DFT results

Q: What does r2SCAN give for orthorhombic BiGa(SeO3)3 in P2_12_12_1?
A: The absolute value of eQV_zz/h at the gallium nucleus is 16.6 MHz and the position of the highest-frequency peak in the gallium NQR spectrum is 8.33 MHz.

Q: What does r2SCAN+U give for orthorhombic AgCoPdO4 in Imma (600 K)?
A: The wavenumber below which modes carry 50% of the heat in a polycrystal with 100 nm grains is 167 cm⁻¹ and the wavenumber below which modes carry 90% of the heat in a polycrystal with 100 nm grains is 339 cm⁻¹.

Q: What does r2SCAN give for a (1 0 0)-oriented cubic YScAl4 surface in F-43m (terminated by a half-occupied layer of Y over 2 Al)?
A: The isotropic surface stress f (tensile positive) is 1.5 N/m.

Task: estimate the r2SCAN result for orthorhombic Rb2O2H2SeCl4 in Cmc2_1.
Answer: elastic stiffness constant C11 23.1 GPa, elastic stiffness constant C12 12.1 GPa, elastic stiffness constant C13 8.4 GPa, elastic stiffness constant C22 25.9 GPa, elastic stiffness constant C23 11.9 GPa and elastic stiffness constant C33 25.8 GPa

Q: What does AMSET without the carriers' screening of phonons (r2SCAN's bands fitted to HSE06's, with spin-orbit coupling) give for tetragonal CuCd2GaTe4 in I-42m?
A: The ratio of POP to total scattering rate for holes in the pristine crystal at T = 600 K is 94 %, the thermoelectric power factor (PF) anisotropy ratio, best/worst axis, with hole doping optimized for the best axis (AMSET, T = 600 K) is 1.0, the AMSET best-axis power factor S²σ at optimal hole doping at 600 K is 17.0 μW/(cm K²), the electrical conductivity σ computed with AMSET for 10¹⁹ cm⁻³ hole doping at 600 K is 53 S/cm and the μ_p from AMSET at 600 K and 10¹⁹ holes/cm³ is 33 cm2/V·s.

Task: estimate the r2SCAN with HSE06 band edges result for an interstitial H atom (H(i)) in 1:2 ordered perovskite Ba3MgNb2O9 (at the chemical potential limit most favorable to the defect) (remark: further charges may be stable).
Answer: defect formation energy at mid-gap 0.48 eV

Task: estimate the r2SCAN result for a (0 0 1)-oriented tetragonal Sr3Ti2O5F4 surface in I4/mmm (terminated by F over Sr, from the bulk band edges).
Answer: surface electron affinity (EA) 3.66 eV

Q: What does r2SCAN give for trigonal Fe2Co3Al in P-3m1 (remark: 60% if the elements aren't told apart)?
A: The area fraction of the dominant facet family in the Wulff shape is 31 %.

Q: What does PET-OMAD-S+D3(BJ) (machine-learned potential) give for Ga2In4As3Sb3 in P3m1?
A: The formation energy per atom is -0.03 eV per atom.

Task: estimate the r2SCAN+U result for rhombohedral Fe3Sb(PO4)6 in R3.
Answer: average Bader volume per Fe atom 7.3 Å^3, average Bader volume per Sb atom 8.3 Å^3, average Bader volume per P atom 2.8 Å^3 and average Bader volume per O atom 16.1 Å^3

Q: What does HSE06 give for a (1 0 1)-oriented tetragonal BaPr2MnS5 surface in I4/mcm (terminated by Pr over S, from the bulk band edges) (remark: 4f levels left out)?
A: The surface ionization potential is 4.69 eV.

Q: What does r2SCAN+rVV10 give for monoclinic BiHgN in C2/m?
A: The interband part of Im ε(ω) at a photon energy of 3 eV is 11 and the interband part of Im ε(ω) at a photon energy of 5 eV is 4.2.

Q: What does SevenNet-0 (machine-learned potential) give for Ir5Co in Cmmm?
A: The average volume per atom is 14.0 A^3/atom.

Task: estimate the r2SCAN result for Zr3C in Immm.
Answer: shortest Zr–C distance 2.28 angstrom

Task: estimate the r2SCAN result for tetragonal ZrNi2B2 in I4/mmm.
Answer: avg. Bader charge (Zr) 1.82 e, avg. Bader charge (Ni) -0.21 e and avg. Bader charge (B) -0.70 e

Q: What does PBEsol give for orthorhombic AlSbO4 in Cmmm?
A: The average volume per atom is 10.3 A^3/atom.

Task: estimate the r2SCAN+rVV10 result for monoclinic C6H4BO2Br in C2/c.
Answer: principal component of the electric field gradient at the boron site 1.98 ×10²¹ V/m², η_Q(B) 0.22, absolute value of eQV_zz/h at the boron nucleus 1.94 MHz, position of the highest-frequency peak in the boron NQR spectrum 0.979 MHz, principal component of the electric field gradient at the oxygen site 12.9 ×10²¹ V/m² and η_Q(O) 0.02

Task: estimate the r2SCAN result for a (0 0 1)-oriented monoclinic Ca3PtZn3 surface in C2/m (terminated by Zn over CaPt).
Answer: work function 3.59 eV

Task: estimate the r2SCAN result for hexagonal ScTa2B6 in P6/mmm.
Answer: average Bader volume per Sc atom 8.6 Å^3, average Bader volume per Ta atom 11.8 Å^3 and average Bader volume per B atom 8.5 Å^3

Q: What does r2SCAN with HSE06 band edges give for S on F's site in ZnRhF5 in C2/c (site 4e at 0 0.12 0.25)?
A: The ZPL position for hole capture by a center of charge -1 is 2.15 eV and the peak photon energy emitted if hole capture by the -1 charge state is radiative is 1.46 eV.

Task: estimate the r2SCAN result for CsCl-type MgRh in Pm-3m (remark: metallic, and in good metals electrons carry most of the heat).
Answer: electron thermal conductivity k_e at 300 K (WF law) 170 W m-1 K-1, B/G ratio 1.94, longitudinal sound velocity 5.51 km/s, sound velocity v_T (shear mode) 3.04 km/s, average sound velocity 3.39 km/s, Debye characteristic temperature 411 K and lower limit of lattice thermal conductivity 1.1 W m-1 K-1

Q: What does r2SCAN+rVV10 give for Ba(110)/rock salt-structured ZrN(110)?
A: The ideal work of separation is 2.01 J m⁻², the interfacial work of adhesion (bounded above by 2γ of the metal) is 0.798 J m⁻², the angle of contact is 0 deg and the film–substrate separation is 2.34 angstrom.

Q: What does r2SCAN give for hexagonal Zr3RhIr2Zn3 in P-62m?
A: The Re(ε) at 633 nm is 4.9 and the Im(ε) at 633 nm is 16.

Task: estimate the HSE06 result for orthorhombic Ba2WO5 in Pnma.
Answer: theoretical E_g 4.36 eV
Experiment gives Ba2WO5 (Pnma) a band gap of 3.9 eV (powder, UV-vis diffuse reflectance).

Task: estimate the r2SCAN result for orthorhombic KBiHg2F8 in Pmmm.
Answer: hole effective mass along the b axis 1.6 m_e and hole effective mass along a 5.5 m_e

Q: What does HSE06 give for hexagonal BaNbO3 in P6_3/mmc?
A: The theoretical E_g (direct) is 0.86 eV, the theoretical energy gap including spin-orbit interaction is 0.83 eV and the theoretical min. direct gap (incl. SOC) is 0.83 eV.

Task: estimate the r2SCAN+rVV10 result for C14H18Cl2HgN2 in P-4b2.
Answer: incompressibility 14 GPa

Q: What does r2SCAN+rVV10 give for Ag4Bi3GeTe8 in R-3m?
A: The R(450 nm) is 74 %, the R(550 nm) is 72 %, the R(633 nm) is 67 % and the R(650 nm) is 66 %.

Q: What does rVV10 give for P-phase NaNbO3 in Pbcm?
A: The theoretical E_g (direct) is 2.40 eV.
In the lab, it shows a smallest direct gap of 4.45 eV (295 K, spectroscopic ellipsometry).

Task: estimate the r2SCAN+U shifted to the HSE06 gap result for triclinic AlVO3 in P-1.
Answer: refractive index extrapolated to infinite wavelength 2.01, ε_inf 4.05, refractive index n (λ = 589 nm) 2.07, birefringence Δn at long wavelengths 0.117, refractive-index anisotropy at 589 nm 0.170 and Abbe number 17

Q: What does r2SCAN+rVV10 give for Zr2Se(110) on a BeTe(110) substrate (remark: this method failed a lab check: work of separation)?
A: The ideal work of separation is 1.41 J m⁻².

Q: What does rev-vdW-DF2 give for trigonal TaMo3S7Te in P3m1?
A: The average volume per atom is 19.0 A^3/atom.